Crystal; Space group; System; Theory; Remark; Calculated band gap [eV]; experimental value
Tl8B2Se6BrCl; R3m; -; DD-r2SCANH with spin-orbit coupling; -; 2.01; -
zinc blende ZnO; -; at 1.5 GPa; DFT-PBE; -; 0.73; ZnO (zinc blende, F-43m) at ambient pressure: band gap 3.27 eV
NaIBr2; R-3m; -; r2SCANh; -; 2.10; -
SnSiO4; P21/c; +1% uniaxial strain along [100]; DFT-PBEsol; -; 2.01; -
MgPb3Se4; Pm-3m; -; revPBE; -; 0.00; -
K2Ni3S4; Fddd; -; DFT-PBE; -; 0.71; -
K4PtH2; R-3m; -; hybrid DFT (HSE06); -; 2.61; -
Cs2SnBr5Cl; I4mm; -; HSEsol; -; 2.53; -
TiTa3; Cmmm; on the lattice of TiMo3; DFT (LDA); -; 0.00; -
ScCuS2; P3m1; +1.6% uniaxial strain along [0001], other dimensions held; DFT-PBEsol; -; 0.74; unstrained ScCuS2 (P3m1): band gap 2.05 eV (powder, diffuse reflection spectroscopy)
NbS2Cl2; C2/m; -; hybrid DFT (HSE06); -; 2.40; band gap 1.89 eV (single crystal, 298 K, indirect, optical absorption)
epsilon-FeSi; -; at 16 GPa; PBE0; doubtful; 1.83; FeSi (B20, P213) at ambient pressure: band gap 0.06 eV (approximate value)